{"compound": "rhombohedral Al₂NP", "space_group": "#166", "method": "DFT (PBE)", "lowest optical phonon frequency at Γ (imaginary shown as negative) [cm⁻¹]": 175.9}
{"compound": "B2 MgY", "space_group": "#221", "method": "DFT (PBE)", "atomic volume [Å³/atom]": 27.5, "experimental value": "volume 27.20 Å³/atom (diffraction)"}